Calculated properties

According to r2SCAN+DMFT at 600 K with a fixed double counting, Fe7Co8Sb (space group Pm-3m) (double counting: fixed, bands: r2scan, kelvin: 600) has a DMFT magnetic-ion character of the band-edge states (lesser of the two edge values, 0 if there is no gap or a broad band defines it) of 0.00 % and an average long-lived magnetic moment of the Fe atoms from DMFT of 2.48 μB.
At the r2SCAN + spin-orbit coupling level, CdZn₄Se₄S (space group Imm2, no. 44) shows a σ/τ at zero doping and T = 900 K of 0.00016 ×10¹⁸ per Ω m s.
At the r2SCAN with HSE06 band edges level, Si on B's site in Li4Ca(BO3)2 (space group Pnnm) shows a 300 K emission peak width (FWHM) for capture of a VBM hole by the 0 charge state of 0.88 eV.
At the r2SCAN+rVV10 with HSE06 band edges level, the tellurium self-interstitial in sulvanite-type copper tantalum telluride (in the growth regime where the defect forms most readily) (remark: further charges may be stable) shows a formation energy with the Fermi level at midgap of 2.60 eV.
At the PBEsol level, Bi2LaGaO6 (space group R3) shows a V/N of 14.6 Å3/atom.
According to r2SCAN+U, K₃Cu₂HgF₉ (space group C2, no. 5) has an energy above the ground-state hull of 25 meV per atom, a density of 4.65 g/cm^3 and a heat of formation with spin-orbit effects included of -2.312 eV per atom.
According to r2SCAN, RhIr₄Al₅ (space group P4/mmm, no. 123) has a DOS at E_F with SOC of 0.19 per eV per atom and a cohesive energy per atom with spin-orbit coupling (SOC) of 5.92 eV per atom.
According to r2SCAN, Ho₄Zr₃O₁₂ (space group P1̄, no. 2) has a m_e* of 1.80 m_0.
At the HSE06 level, the (110) surface of Lu2Si2O7 (space group C2/m) (ending in 2 O over Lu, from the bulk band edges) shows a surface electron affinity (EA) of 1.67 eV.
According to r2SCAN, BaYCu₂Ga₂ (space group P3̄m1, no. 164) (+2.4% uniaxial strain parallel to [11̄00]) has an a-axis length of 4.561 Å, a unit-cell parameter c of 7.815 Å, a density of 5.919 g/cm^3, a mean distance to the closest neighbouring atom of 2.798 Å, a distance from barium to the closest atom in its first coordination shell of 3.581 Å and a maximum first-shell Ba–neighbour separation r_max of 3.907 Å.
At the r2SCAN+rVV10 shifted to the HSE06 gap level, C₁₁H₁₀CrO₃ (space group P2₁/m, no. 11) shows an E_onset (direct absorption, α = 1/μm) of 4.14 eV, a computed absorption onset energy minus bandgap of 0.06 eV, an E_onset (direct absorption, α = 10/μm) of 4.25 eV, an α_dir(589 nm) of 0.00 per μm and a theoretical maximum power conversion efficiency of a 0.5 μm thick solar cell from direct absorption of 0.0 %.
According to r2SCAN+rVV10, Y₈SeS₃ (space group R3̄m, no. 166) has a Drude plasma frequency of 2.22 eV, a root-mean-square Fermi velocity of 3.01 ×10⁵ m/s, a ρ_0λ product of 33.8 ×10⁻¹⁶ Ω m², a smallest principal plasma frequency of 2.21 eV, a plasma frequency along the direction where it is highest of 2.22 eV and a ρλ along the most favorable axis of 31.9 ×10⁻¹⁶ Ω m².
At the SevenNet-l3i5 (machine-learned potential) level, In₆AlAs₆Sb (space group R3m, no. 160) shows a shear modulus (VRH average) of 20.61 GPa, a VRH-averaged elastic modulus E of 54.18 GPa, an elastic stiffness c11 of 78.12 GPa, an elastic stiffness c12 of 35.19 GPa, an elastic stiffness c13 of 31.65 GPa and an elastic stiffness c33 of 84.54 GPa.
According to HSE06, Sc on Al's site next to a vacancy of Al in wurtzite AlN (space group P63mc) (remark: Sc_Al–v_Al can rearrange into a lower defect; v_Al can rearrange into a lower defect) has a binding energy of the complex for E_F at the VBM (positive if bound) of -0.04 eV, a binding energy of the complex for E_F at midgap (positive if bound) of 0.28 eV, a binding energy of the complex for E_F at the CBM (positive if bound) of 0.33 eV and a binding energy of the complex for neutral defects (positive if bound) of 0.05 eV.
According to r2SCAN+rVV10, amorphous Hf95Zr5 oxide (remark: a learned potential made the glass) has a harmonic specific heat at 100 K of 0.116 J/g·K, a harmonic specific heat at 150 K of 0.172 J/g·K, a harmonic specific heat at 200 K of 0.217 J/g·K, a harmonic specific heat at 250 K of 0.250 J/g·K, a harmonic specific heat at 300 K of 0.275 J/g·K and a harmonic specific heat at 400 K of 0.306 J/g·K.
According to PBEsol, SrLa₇(100) surface (space group Immm, no. 71) (t_film = 7.4 Å) (remark: doubtful) has a near-Fermi-level density of states (DOS, window half-width ≈ 0.2 eV) of 1.545 states/eV per atom.
According to HSE06 + spin-orbit coupling, Ga₄AlSb₅ (space group R3m, no. 160) has an intrinsic Seebeck coefficient at 600 K of -401 μV K⁻¹ and an intrinsic Seebeck coefficient at 900 K of -281 μV K⁻¹.
According to r2SCAN+U, CoFeRhO₄ (space group P4₁22, no. 91) has an energy above the ground-state hull of 0.0 meV per atom and a density of 6.14 g/cm^3.
According to TPSS, a silicon-on-iodine substitution in cesium iodate (space group R3m, no. 160) (doped with 25% silicon and biaxially strained by -1.6% in the (0001) plane) has a computed largest gap near E_F of 3.406 eV and a computed occupied-unoccupied gap of 0.000 eV. In the lab, undoped CsIO3 (R3m) shows a band gap of 4.2 eV (powder).
According to r2SCAN+rVV10 with HSE06 band edges, a bromine vacancy defect in Mg₂BrCl₃ (space group R3̄m, no. 166) (in the growth regime where the defect forms most readily) (remark: further charges may be stable) has an E_f(q = +1, E_F = E_VBM) of -2.76 eV, an E_f(q = 0, E_F = E_VBM) of 1.61 eV and an E_f(q = -1, E_F = E_VBM) of 6.62 eV.
At the PBEsol0 level, Y₃GaO₆ (space group Cmc2₁, no. 36) (12 GPa) shows a computed electronic band gap of 6.33 eV. Experimentally, Y3GaO6 (Cmc21) at ambient pressure has a band gap of 5.49 eV (powder, UV-visible absorption).
According to PBEsol+DMFT at 600 K with a fixed double counting, Sc₃MnNi₈ (space group R3m, no. 160) has a DMFT magnetic-ion character of the band-edge states (lesser of the two edge values, 0 if there is no gap or a broad band defines it) of 0.00 %.
At the r2SCAN level, BaZnSn₂ (space group Cmcm, no. 63) shows a product of resistivity and electron mean free path along the least favourable axis of 68.5 ×10⁻¹⁶ Ω m².
According to PBEsol, SrZnWO₅ (space group C2/c, no. 15) has a V/N of 13.5 Å3/atom.
According to r2SCAN+rVV10, Cmcm HfGe2(010) on Fm-3m Cu(110), fit 2 has a work of separation of 3.26 J m⁻², a minimum interfacial distance of 2.46 Å and a V_CPD of -0.672 eV.
According to r2SCAN, YSc₂Ir₃(110) surface (space group P4/mmm, no. 123) (t_film = 9.1 Å) has a near-Fermi-level density of states (DOS, window half-width ≈ 0.2 eV) of 0.518 states/eV per atom.
According to r2SCAN, MgIrSn (space group Pnma, no. 62) has a R(450 nm) of 35 %, a R(550 nm) of 45 %, a R(633 nm) of 48 % and a R(650 nm) of 49 %.
At the HSE06 level, LaAg₂Al₂ (space group I4/mmm, no. 139) (+3% uniaxial strain parallel to [110]) shows a lowest zone-centre optic mode frequency (negative when imaginary) of 49.21 1/cm.
According to r2SCAN, Ac₂Ge₂O₇ (space group P1, no. 1) has an energy above the ground-state hull of 0.0 meV per atom, an energy of cohesion of 5.97 eV per atom, a density of 7.00 g/cm^3 and a heat of formation with spin-orbit effects included of -2.813 eV per atom.
According to r2SCAN, NiZn₂Al (space group P6₃/mmc, no. 194) has a product of resistivity and electron mean free path along the least favourable axis of 14.3 ×10⁻¹⁶ Ω m².
At the r2SCAN+U+rVV10 level, pyrochroite Mn(OH)2 (space group P-3m1) shows a pressure derivative of the band gap of 43.5 meV/GPa, a computed band-gap deformation potential dE_g/d ln V of -2.34 eV, a computed hydrostatic deformation potential of the lowest direct gap (dE/d ln V) of -2.63 eV, a volume dependence of the magnetic moment, ∂ln m/∂ln V of 0.04 and a bulk modulus of 53.8 GPa. When Mn(OH)2 (P-3m1) is measured, the bulk modulus is 41 GPa (powder, neutron diffraction under pressure).
According to r2SCAN, Sr₇CaPt₂O₁₂(022̄1) surface (space group R32, no. 155) (O termination above Sr₂O (out of Sr₂O₂) and O, from the bulk band edges) has a surface electron affinity (EA) of 1.15 eV.